## LaCu2 in P6/mmm
DFT-r2SCAN results
zero-point volume expansion: 0.34 % of volume
V(300 K): 20.88 A^3/atom
ρ(300 K): 7.05 g cm⁻³
static bulk modulus: 70 GPa
bulk modulus (0 K): 69 GPa
bulk modulus (300 K): 67 GPa
experiment: volume 20.76 Å³/atom (diffraction)

## Ni4Co in R-3m
DFT-r2SCAN results
zero-point volume expansion: 0.56 % of volume
V(300 K): 10.68 A^3/atom
ρ(300 K): 9.13 g cm⁻³
static bulk modulus: 219 GPa
bulk modulus (0 K): 214 GPa
bulk modulus (300 K): 208 GPa

## L12 Rh3Sc
DFT-r2SCAN results
zero-point volume expansion: 0.36 % of volume
V(300 K): 14.93 A^3/atom
ρ(300 K): 9.83 g cm⁻³
static bulk modulus: 204 GPa
bulk modulus (0 K): 201 GPa
bulk modulus (300 K): 196 GPa
experiment: volume 14.81 Å³/atom (diffraction)